potassium strontium nickel fluoride K3SrNi2F9 (space group P-3m1) by hybrid DFT (HSE06) → calculated min. direct gap 6.55 eV
SiO2 (space group Ibam), at 6 GPa by rVV10 (remark: doubtful: it relaxed to a cell whose proportions differ from the given one's by over 8%) → volume per atom 11.0 Å^3/atom [experiment: SiO2 (P3121) at ambient pressure: volume = 12.62 Å³/atom (diffraction)]
In6P2As3Sb (space group P-4m2) by DFT (PBEsol) → volume per atom 28.2 Å^3/atom
aluminum niobium carbide AlNb2C2 (space group Immm) by hybrid DFT (HSE06) → minimum optical phonon frequency ω_min at the Γ point (imaginary modes negative) 177.6 cm^-1
C12H24HgI2O6 (space group C2/m) by r2SCAN+rVV10 shifted to the HSE06 gap → long-wavelength refractive index 1.72, ε∞ 2.97, optical constant n at 589 nm 1.76, long-wavelength birefringence 0.166, 589 nm birefringence 0.201, Abbe number (νd) 29
platinum vanadium oxide PtVO4 (space group I4_1md), at 600 K by DFT (r2SCAN) → Λ_median of heat-carrying phonons 32 nm, median speed of heat-carrying phonons 3.6 km s⁻¹, median phonon lifetime (heat-carrying modes) 7.2 ps
calcium erbium uranium nitride Ca3Er2UN6 (space group C2/m) by DFT (r2SCAN) → electron density-of-states effective mass 6.3 m0, CB effective density of states at 300 K 4e+20 per cm³, splitting between the lowest and second-lowest conduction bands 0.33 eV
AsPTe2S4 (space group P1), 2 + 2 superlattice by DFT (PBEsol) → volume per atom 28.4 Å^3/atom